PBEsol predicts that titanium antimonide (TiSb$_2$) [I4/mcm] (under biaxial strain of +1.5% in the (001) plane) has a Drude plasma energy (mean over directions) of 1.642 eV, a Drude plasma energy (in the basal plane) of 1.512 eV, a Drude plasma energy (along c) of 1.875 eV, a resistivity times mean free path, ρλ (mean over directions) of 66.11 10⁻¹⁶ Ω m², a resistivity times mean free path, ρλ (in the basal plane) of 82.88 10⁻¹⁶ Ω m² and a resistivity times mean free path, ρλ (along c) of 47.06 10⁻¹⁶ Ω m².

r2SCAN gives intermetallic NbCu [P6$_3$/mmc] a Drude plasma energy (mean over directions) of 2.819 eV, a Drude plasma energy (in the basal plane) of 2.867 eV, a Drude plasma energy (along c) of 2.722 eV, a resistivity times mean free path, ρλ (mean over directions) of 25.64 10⁻¹⁶ Ω m², a resistivity times mean free path, ρλ (in the basal plane) of 25.13 10⁻¹⁶ Ω m² and a resistivity times mean free path, ρλ (along c) of 26.72 10⁻¹⁶ Ω m².

r2SCAN predicts that B2 MgRh has a Drude plasma energy (mean over directions) of 7.197 eV and a resistivity times mean free path, ρλ (mean over directions) of 7.720 10⁻¹⁶ Ω m².

r2SCAN predicts that α-Ca (under biaxial strain of +1% in the (111) plane) (remark: doubtful) has a Drude plasma energy (mean over directions) of 4.708 eV and a Drude plasma energy (in the basal plane) of 4.665 eV.

r2SCAN gives body-centered tetragonal In (strained +4.5% in shear between [001] and [100]) (remark: doubtful: the k-mesh, or the interpolation on it, may be too coarse) a Drude plasma energy (mean over directions) of 10.85 eV and a resistivity times mean free path, ρλ (mean over directions) of 7.127 10⁻¹⁶ Ω m². Experiment gives unstrained In (I4/mmm) a plasma energy of 10.9 eV (unrestricted Drude plus two-Lorentz fit).